Calculated properties

formula	space group	case	theory	result	experiment
La3Mg3Ir2Au	P-62m	-	r²SCAN	DOS(EF) 0.68 per eV per atom	-
orthorhombic SiP2	Pbam	V(Si) defect, site 4h at 0.19 0.77 0.5, in the growth that favours it most	r2SCAN+rVV10 with HSE06 band edges	formation energy (charge +1, Fermi level at VBM) 1.91 eV; formation energy (charge -1, Fermi level at VBM) 3.23 eV; formation energy (charge -2, Fermi level at VBM) 5.04 eV	-
BaAl2Te4	P4/nbm	-	r2SCAN+rVV10 and r2SCAN	electron–LO-phonon coupling constant αe 0.785; Eb (electron polaron) 18 meV; m*_pol (electron) 0.36 m0; average LO phonon energy 22 meV	-
H-type La2Si2O7	-	-	SCAN	volume per atom 13.1 Å³ per atom	volume = 13.17 Å³/atom (diffraction)